First-principles data

Fe3Ir13 intermetallic [Im-3m] was studied in r2SCAN, where its bulk modulus equals 321 GPa.
Within r2SCAN, Cs2ZrAs2 [Ibam] is found to have a bulk modulus of 20 GPa.
ScMgNb intermetallic [P4/nmm] was studied in r2SCAN, where its bulk modulus equals 66 GPa.
the bismuth manganese oxide BiMn2O5 [Pbam] was studied in rVV10, Reuss's bound, as under hydrostatic pressure, where its bulk modulus equals 141 GPa. Measurements on it find a bulk modulus of 138 GPa (synchrotron powder XRD in diamond anvil cell).
Within r2SCAN, LaAu2GaAl [I-4m2] is found to have a bulk modulus of 101 GPa.
Within r2SCAN, Al4C2SeS [R3m] is found to have a bulk modulus of 41 GPa.
BaF3 [P21/m] was studied in r2SCAN, where its bulk modulus equals 50 GPa.
Within r2SCAN, the vanadium oxide V2O5 [Cc] is found to have a bulk modulus of 33 GPa. Experiment gives V2O5 (Pmmn) a bulk modulus of 50 GPa.
NiAs-type FeS [P63/mmc] was studied in r2SCAN+rVV10, where its bulk modulus equals 104 GPa. In the lab, it shows a bulk modulus of 54.3 GPa (FeS V (NiAs-type), 1000 K, high-pressure possibly low-spin form, extrapolated to zero pressure, K' fixed at 4, in situ X-ray diffraction).
Ag12ZnSn3 [P4/mmm] was studied in r2SCAN, where its bulk modulus equals 91 GPa.
TiO2 [C2/m] was studied in r2SCAN+U, where its bulk modulus equals 186 GPa. Experimentally, TiO2 (rutile, P42/mnm) has a bulk modulus of 217.1 GPa.
VRu4Ga3 intermetallic [I4/mmm] was studied in r2SCAN, where its bulk modulus equals 243 GPa.
Within PBEsol, WNi3Pd intermetallic [Cm] is found to have a bulk modulus of 256 GPa.
FeCo4 [I4/mmm] was studied in r2SCAN, where its bulk modulus equals 201 GPa.
the yttrium magnesium chromium oxide Y2MgCrO6 [P-1] was studied in r2SCAN+U, where its bulk modulus equals 165 GPa.
ErCo2Ge2 [I4/mmm] was studied in r2SCAN, where its bulk modulus equals 128 GPa.
Ca2MgAu6 intermetallic [P-3m1] was studied in r2SCAN, where its bulk modulus equals 84 GPa.
Within r2SCAN, GdCr2Ge2C [P4/mmm] is found to have a bulk modulus of 139 GPa.
Zn3Se2S [Cc] was studied in r2SCAN, where its bulk modulus equals 69 GPa.
K2CdSiSe4 [I-42m] was studied in PET-OMAD-S (machine-learned potential), where its bulk modulus equals 24 GPa.
the zirconium indium antimonide Zr10In3Sb3 [P-62m] was studied in r2SCAN+rVV10, where its bulk modulus equals 113 GPa.
Within r2SCAN, Ru4AuAl5 intermetallic [P4/mmm] is found to have a bulk modulus of 201 GPa.
the sodium gadolinium sulfide NaGd4S5 [Immm] was studied in r2SCAN, where its bulk modulus equals 78 GPa.
the silver magnesium gallium selenide AgMgGaSe3 [I-42d] was studied in r2SCAN+rVV10, where its bulk modulus equals 56 GPa.
Within AM05, rock-salt EuS [Fm-3m] is found to have a bulk modulus of 58 GPa. In the lab, it shows a bulk modulus of 60 GPa.
Within r2SCAN, Na2ZnSiO4 [Pna21] is found to have a bulk modulus of 81 GPa.
CrSb2 [C2/c] was studied in r2SCAN, where its bulk modulus equals 49 GPa. In experiments on CrSb2 (I4/mcm), the bulk modulus is 77 GPa (synchrotron powder XRD in a diamond anvil cell).
BaV2(P2O7)2 [C2/c] was studied in r2SCAN+U, where its bulk modulus equals 60 GPa.
Sc2AsS [R-3m] was studied in r2SCAN, where its bulk modulus equals 96 GPa.
the vanadium ruthenium germanide V2RuGe [Ama2] was studied in r2SCAN, where its bulk modulus equals 221 GPa.
Within MACE-MPA-0 (machine-learned potential), the rubidium palladium hydride RbPdH3 [P63/mmc] is found to have a bulk modulus of 27 GPa.
Within r2SCAN, YScMg14 intermetallic [P4/mmm] is found to have a bulk modulus of 42 GPa.